Measured properties

| compound | cell volume [Å³], experimental |
|---|---|
| TbNi4Si (Cmmm, Z = 2, 298 K, powder X-ray diffraction) | 164 |
| Au5Ba (CaZn5 type, P6/mmm, Z = 1) | 127.3 |
| BiC3ON9H6 (P21/c, Z = 4, 173 K, diffraction) | 936.6 |
| BaHfS3 (Pnma, 20 atoms per cell, quoted experimental cell) | 485.4 |
| C4H13O2N5Cl2 (C2/c, 104 atoms per cell, 298 K, diffraction) | 1060 |
| LuAlB4 (Pbam, Z = 4, single crystal, 298 K, single-crystal X-ray diffraction) | 237.2 |
| Th2Te3O11 (P21/c, 64 atoms per cell, 293 K, diffraction) | 866.2 |
| Ge (diamond structure, Fd-3m, 8 atoms per cell) | 177.5 |
| Mg2Pb (anti-fluorite, Fm-3m, 12 atoms per cell, 298 K) | 316.5 |
| C2H4N3 (P212121, 72 atoms per cell, 300 K, diffraction) | 663.7 |
| Pt2Ga3 (Ni2Al3 type, P-3m1, 5 atoms per cell, X-ray diffraction) | 80.27 |
| C7H13N3 (P-1, Z = 2, 213 K, diffraction) | 377.6 |
| TmP (NaCl type, Fm-3m, 8 atoms per cell) | 173.1 |
| PbMg(CO3)2 (R32, Z = 3, hexagonal axes) | 347.7 |
| Nd4S3Br6 (C2/c, Z = 4, diffraction) | 1431 |
| NiPb (NiAs type, P63/mmc, 4 atoms per cell, 298 K) | 78.75 |
| La3InFeS7 (P63, Z = 2, 173 K, diffraction) | 558.4 |
| MnO (NaCl type, Fm-3m, 8 atoms per cell) | 86.64 |
| W (β-W, Pm-3n, 8 atoms per cell, 298 K) | 128.5 |
| Ti5Ga4 (Ti5Ga4 type, P63/mcm, 18 atoms per cell) | 291.8 |
| FeH10C6Br4N2 (P21/m, Z = 2, 294 K, diffraction) | 655.4 |
| HgI (I4/mmm, 8 atoms per cell, diffraction) | 281 |
| Co2PH2CO7 (P21/c, Z = 4, 293 K, diffraction) | 525.2 |
| Ba2V4Cd3O15 (P212121, Z = 4, diffraction) | 1410 |
| Fe2CuH4O2F8 (C2/c, Z = 4, diffraction) | 736.8 |
| KAs4(NO2)3 (P6/mmm, Z = 1, single crystal, 45 K, synchrotron single-crystal X-ray diffraction) | 225.8 |
| HfBe2 (AlB2 type, P6/mmm, 3 atoms per cell) | 39.37 |
| Ce2O3 (trigonal A-type sesquioxide, P-3m1, 5 atoms per cell, 2 K, neutron powder diffraction) | 78.97 |
| LaAg (Pm-3m, Z = 1, 1.8 K, neutron diffraction) | 54.53 |
| Zr3AlN (Cmcm, Z = 4, single crystal, single-crystal X-ray diffraction) | 348 |
| Pr2O3 (cubic C-type (bixbyite), Ia-3, 80 atoms per cell) | 1385 |
| SrRb2P4O12 (I-4, Z = 2) | 591.4 |